Task: estimate the DFT-r2SCAN result for SrNiPuS3 (Cmcm, no. 63).
Answer: total magnetic moment per atom 0.7 Bohr magnetons per atom

Q: What does DFT-HSE06 give for Pd2AuF8 (C2/m, no. 12)?
A: The calculated energy gap is 2.1 eV.

Task: estimate the DFT-HSE06 result for C4H10N10O8P2Zn3 (C2/c, no. 15).
Answer: calculated direct gap E_g^dir 5.53 eV and calculated E_gap with SO coupling 5.53 eV

Task: estimate the DFT-HSE06 result for Hf incorporated on the Ta site (HfTa) in amorphous Ta0.2857O0.7143 (mean across sites) (remark: this method missed its lab check; a learned potential made the glass).
Answer: vertical defect level above E_v, charge state 0 to -1 2.68 eV and vertical charge transition level below the CBM, charge 0 to -1 2.21 eV

Q: What does MACE-MPA-0 (machine-learned potential) give for Ru2Ta2C3 (C2/m, no. 12)?
A: The bulk modulus K is 205 GPa.

Task: estimate the DFT-r2SCAN result for calcium hexaboride (Pm-3m, no. 221).
Answer: interband transition threshold 2.49 eV, total solar absorptance of an opaque surface 72 %, visible light transmittance of a 10 nm film 71 % and mean imaginary part of the interband dielectric function from 800 to 2500 nm 0.01

Task: estimate the DFT-HSE06 result for Au on Si's site next to interstitial Li in diamond cubic Si (Fd-3m).
Answer: pair binding energy (> 0 is attractive) for p-type limit, E_F = E_v 0.11 eV, pair binding energy (> 0 is attractive) for E_F = E_v + E_g/2 0.60 eV, pair binding energy (> 0 is attractive) for n-type limit, E_F = E_c 1.16 eV and pair binding energy (> 0 is attractive) for neutral defects 1.18 eV

Task: estimate the DFT-r2SCAN result for BaHfAu2Ga2 (P-6m2).
Answer: spectral position of the reflectivity minimum 570 nm and R at the reflectance dip 43 %

Task: estimate the DFT-r2SCAN result for AlB2-type DyGa2.
Answer: ε_1 at 633 nm 5.3 and Im(ε) at 633 nm 13

Q: What does DFT-r2SCAN give for Mg2Ni3Si (R-3m)?
A: The unscreened Drude plasma frequency ħω_p is 3.77 eV, the minimum unscreened plasma energy over polarizations is 2.71 eV, the ħω of the lowest plasmon is 17.42 eV, the −ε_1/ε_2 at 633 nm is 0.62, the total solar absorptance of an opaque surface is 37 % and the visible light transmittance of a 10 nm film is 30 %.

Q: What does DFT-r2SCAN give for NaY3SiS7 (P6_3, no. 173)?
A: The square root of the c-axis mean-square displacement (MSD) of S at 298 K is 0.088 Å and the root-mean-square displacement of sulfur perpendicular to the c axis at 298 K is 0.086 Å.

Q: What does DFT-r2SCAN give for silicon dissolved at low concentration in post-perovskite calcium iridate (remark: it replaces Ir; with a chemical potential of -0.12 eV for the replaced atom)?
A: The ΔH_sol (elemental solute reference) is -5.39 eV.

Task: estimate the DFT-r2SCAN result for Sr3MgZn3 (Cmcm).
Answer: d_NN(Zn–Zn) 2.66 Å, closest Mg–Zn contact distance 2.92 Å and closest Sr–Zn contact distance 3.28 Å

Q: What does r2SCAN + SOC give for AgCuInGaTe4 (I-4, no. 82) (remark: The undoped crystal's own electrons and holes change the coefficient by 10 μV/K or more up to 10¹⁸ per cm³ at 600 K and up to 10¹⁹ at 900 K, and the second set's often at heavier doping and lower temperature too. Those values, of which some even have their sign reversed, hang on the gap, and on giving electrons and holes the same relaxation time. r2SCAN usually makes a gap too narrow. HSE06 gives these bands a gap of 0.90 eV)?
A: The σ/τ at zero doping and T = 300 K is 0.00021 ×10¹⁸ per Ω m s, the σ/τ at zero doping and T = 600 K is 0.039 ×10¹⁸ per Ω m s and the σ/τ at zero doping and T = 900 K is 0.27 ×10¹⁸ per Ω m s.

Task: estimate the PBEsol + SOC result for lanthanum ditelluride (Pma2, no. 28).
Answer: energy of the highest-frequency phonon mode 19 meV

Q: What does strained cells' levels (r2SCAN, without spin-orbit coupling) give for CdIn2GeN4 (I-42m, no. 121)?
A: The valence-band deformation potential is 0.7 eV.

Q: What does r2SCAN+rVV10 give for ZnBe2Te3 (010) (Imm2, no. 44)?
A: The surface formation energy is 0.5 J m⁻².

Q: What does r2SCAN+rVV10 give for TaNi2S3 (P21/m)?
A: The density of states at the Fermi level with spin-orbit coupling is 0.58 per eV per atom and the SOC-corrected cohesive energy is 5.18 eV atom⁻¹.

Task: estimate the r2SCAN with HSE06 band edges result for Li incorporated on the Sr sublattice (LiSr) in SrSc2S4 (Pnma, no. 62) (remark: further charges may be stable).
Answer: unpaired electron count at charge 0 1 and unpaired electron count at charge -1 0.00

Q: What does DFT-r2SCAN give for Ba incorporated on the Sr sublattice (BaSr) in Sr2NiZn2P3 (P6_3/mmc, no. 194) (substitution level 1/12)?
A: The electronic DOS in a window of about ±0.4 eV centered on the Fermi energy is 0.314 states/eV per atom and the maximum site-projected spin moment is 0.244 Bohr magnetons.

Task: estimate the DFT-PBEsol result for In7As2Sb5 (R3m, no. 160) (remark: without LO-TO splitting).
Answer: highest optical phonon frequency at Γ 204 cm-1

Q: What does DFT-HSE06 give for Ba3Te2O9 (P6_3/mmc, no. 194)?
A: The calculated energy gap is 4.5 eV.

Task: estimate the DFT-r2SCAN result for Ru2ZrAl (P4/mmm).
Answer: ε_1 at 633 nm 12 and Im(ε) at 633 nm 17

Task: estimate the DFT-r2SCAN result for Sr2ZrO4 (010) (Pbam, no. 55) (SrO-terminated, with O beneath).
Answer: unoccupied surface-state position below the conduction band edge 0.63 eV and half the trace of the surface stress tensor (tensile positive) -0.2 N/m

Q: What does r2SCAN+rVV10 give for indium tellurate (P321, no. 150)?
A: The ΔE_f is -1.6 eV atom⁻¹.

Q: What does DFT-r2SCAN give for PrRe4Si2 (Cmmm)?
A: The absorptive part of the interband relative permittivity at 3 eV is 19 and the absorptive part of the interband relative permittivity at 5 eV is 15.

Q: What does r2SCAN+rVV10 give for SrZrAs2 (R-3m, no. 166)?
A: The ω_p is 1.94 eV, the RMS Fermi velocity is 5.65 ×10⁵ m/s, the λ × ρ_0 is 75.0 ×10⁻¹⁶ Ω m², the lowest free-carrier plasma energy is 1.65 eV, the ħω_p (max) is 2.07 eV and the resistivity scaling figure of merit ρλ for the best axis is 67.1 ×10⁻¹⁶ Ω m².

Task: estimate the r2SCAN+rVV10 result for P-31m Ta2N(0001) on R-3m Ti5Al2C3(0001).
Answer: work of separation 6.05 J m⁻², smallest cross-interface atomic separation 2.15 Å and contact potential difference Φ(Ta2N) − Φ(Ti5Al2C3) 0.04 eV

In the lab, CdF2 (Fm-3m) shows a highest zone-centre phonon of 315 cm⁻¹ (300 K, Raman scattering).
Q: What does PBE0 give for fluorite cadmium(II) fluoride (remark: without LO-TO splitting)?
A: The highest optical phonon frequency at Γ is 302 cm-1.

Task: estimate the DFT-r2SCAN result for NbPd6Sn (P4/mmm).
Answer: shear modulus μ 72.2 GPa, Young's modulus of elasticity 192 GPa, Poisson ratio 0.33, ρ_calc 11.3 g/cc, hydrostatic bulk modulus 184 GPa and universal anisotropy factor A_U 0.25

Q: What does MACE-MPA-0+D3(BJ) (machine-learned potential) give for ordered GaTe0.5S0.5 (P-3m1, no. 164) (uniaxial strain ε = -0.8% along [1-100])?
A: The atomic volume is 26 A^3/atom.

Task: estimate the PET-OMAD-S (machine-learned potential) result for K2Sn4SeS7 (P1) (+3% biaxial strain in the (010) plane, other dimensions held).
Answer: E_strain 6.373 meV atom⁻¹ and mean in-plane stress (negative in compression) 0.999 GPa